Calculated properties

We ran r2SCAN meta-GGA on C3 Lu2 N6 [No. 167] and found that its mean atomic volume is 15.3 Å3/atom. Experiment gives it a volume of 15.13 Å³/atom (293 K, diffraction).